Calculated properties

Within r2SCAN, LaAuTe2 (C2/m) (remark: doubtful) is found to have a ⟨ε_∞⟩ of 9.808 and a directionally averaged long-wavelength refractive index of 3.132.
NaLi2AsBr6 (R-3) was studied in GAM, where its ⟨ε_∞⟩ equals 4.009, its directionally averaged long-wavelength refractive index equals 2.002 and its linear birefringence (e-ray index minus o-ray index) equals -0.207.
Ba2MgMoO6 (Fm-3m) was studied in r²SCAN+D3(BJ), where its ⟨ε_∞⟩ equals 4.542, its directionally averaged long-wavelength refractive index equals 2.131 and its linear birefringence (e-ray index minus o-ray index) equals 0.000.
Within PBEsol, Y3SeS2F3 (R32) is found to have a ⟨ε_∞⟩ of 6.216, a directionally averaged long-wavelength refractive index of 2.493 and a linear birefringence (e-ray index minus o-ray index) of 0.026.
Cs2SeF2Cl4 (I4/mmm) (uniaxial [110] strain of +2.25%) was studied in SG4, where its ⟨ε_∞⟩ equals 2.923 and its directionally averaged long-wavelength refractive index equals 1.710.
Within PBEsol, Ti3Si4C7 (R3m) (ε_biax = +1% in the (10-10) plane) (remark: doubtful) is found to have a ⟨ε_∞⟩ of 12.86 and a directionally averaged long-wavelength refractive index of 3.586.
Within r2SCAN, Ba6ZrSe2S6 (Fm-3m) is found to have a ⟨ε_∞⟩ of 4.485, a directionally averaged long-wavelength refractive index of 2.118 and a linear birefringence (e-ray index minus o-ray index) of 0.000.
Within r2SCAN, Ca2SnTe3 (Immm) is found to have a ⟨ε_∞⟩ of 10.71 and a directionally averaged long-wavelength refractive index of 3.273.
Within SOGGA, trirutile-type Li2TiF6 (under 9 GPa) is found to have a ⟨ε_∞⟩ of 2.636, a directionally averaged long-wavelength refractive index of 1.624 and a linear birefringence (e-ray index minus o-ray index) of 0.028.
TiPb2O6 (P-31m) was studied in PBEsol (remark: doubtful), where its ⟨ε_∞⟩ equals 8.513 and its directionally averaged long-wavelength refractive index equals 2.918.
MgCN2 (I-42d) was studied in GAM, where its ⟨ε_∞⟩ equals 2.772, its directionally averaged long-wavelength refractive index equals 1.665 and its linear birefringence (e-ray index minus o-ray index) equals 0.336.
Within r2SCAN, RbCaAt3 (P63/mmc) is found to have a ⟨ε_∞⟩ of 3.510, a directionally averaged long-wavelength refractive index of 1.874 and a linear birefringence (e-ray index minus o-ray index) of 0.001.
wurtzite ZnTe (ε_biax = -1.2% in the (10-10) plane) was studied in AM05+U, where its ⟨ε_∞⟩ equals 8.200 and its directionally averaged long-wavelength refractive index equals 2.864. Experimentally, unstrained ZnTe (F-43m) has an electronic permittivity of 7.28 and a refractive index of 2.98 (at 632 nm).
Within AK13, CsBe4P3 (P4/mmm) is found to have a ⟨ε_∞⟩ of 6.682 and a directionally averaged long-wavelength refractive index of 2.585.
SrCaBi2O6 (R3) (ε_biax = -2.25% in the (10-10) plane) was studied in HLE16, where its ⟨ε_∞⟩ equals 4.250 and its directionally averaged long-wavelength refractive index equals 2.062.
Within r²SCAN+D3(BJ), MgZn2Se3 (Cmc2_1) (in the unit cell of MgZn2S3) is found to have a ⟨ε_∞⟩ of 5.532 and a directionally averaged long-wavelength refractive index of 2.352.